DFT results

compound; symmetry; system; experiment; method; result
Ca2O6ScTa; Fm-3m; on the lattice of Ca2ScBiO6; -; G0W0+BSE; "binding energy of the lowest zero-momentum exciton 0.617 eV; refractive index n at 589 nm with electron-hole interaction 2.096"
MgVGe; P4/nmm; -; -; r2SCAN meta-GGA; total magnetic moment per atom 0.00 μB per atom
F-43m AlSb(110) on Ama2 Sr2SnS4(100); -; -; -; r2SCAN+rVV10 with HSE06 band edges; "VBO (film relative to the substrate) 2.06 eV; CBO (film relative to the substrate) 0.03 eV"
Fe5Mn3; Pmm2; -; -; r2SCAN meta-GGA; "volume dependence of the magnetic moment, ∂ln m/∂ln V 0.84; incompressibility K 108 GPa"
CdIMg2O6; R3; -; -; HSE06 hybrid DFT; size of the largest magnetic moment inside any oxygen atomic sphere 0.21 Bohr magnetons
YGaS3; Ama2; F on S's site, site 4b at 0.25 0.39 0.71; -; r2SCAN+rVV10 with HSE06 band edges; free-to-bound emission linewidth at 300 K (hole capture in charge state 0) 0.54 eV
Ba6IrIn2; P21/c; -; -; r2SCAN meta-GGA; "nearest-neighbour Ba–Ir distance 3.00 angstrom; nearest-neighbour Ba–In distance 3.59 angstrom"
LiPrO2; P21/c; N on O's site, site 4e at 0.41 0.24 0.98; -; r2SCAN with HSE06 band edges; "zero-phonon line energy E_ZPL for capture of an electron by the defect with charge 0 2.94 eV; lattice relaxation energy for electron capture by the 0 charge state 0.97 eV; mean phonon energy ħω for electron capture at q = 0 48 meV; lower-bound Huang-Rhys factor for capture of an electron by the defect with charge 0 20.1; classical electron capture barrier ΔEb (initial charge 0) 1.01 eV; emission peak energy for radiative electron capture in charge state 0 1.97 eV"
Au2Ga3Sr2; C2/m; -; -; r2SCAN meta-GGA; "volume-normalised absorption cross-section of a small spherical particle in water over 400–700 nm 24 μm²/μm³; volume-normalised absorption cross-section of a small spherical particle in water over 700–1350 nm 5.2 μm²/μm³"
Ca2MoO6Ti; P-1; -; -; r2SCAN+U; "square root of the per-axis mean-square displacement (MSD) of Ca at 298 K 0.082 angstrom; square root of the per-axis mean-square displacement (MSD) of Ti at 298 K 0.066 angstrom; square root of the per-axis mean-square displacement (MSD) of Mo at 298 K 0.052 angstrom; square root of the per-axis mean-square displacement (MSD) of O at 298 K 0.079 angstrom"
S2Se4Sn2Zr; Cm; at 1 GPa; -; r2SCAN+D3(BJ); cell volume per atom 24.4 A^3/atom
BiS2; C2/m; -; band gap 1.1 eV (monoclinic high-pressure phase, powder, UV-Vis-NIR spectroscopy); r2SCAN+D4; calculated Eg 1.35 eV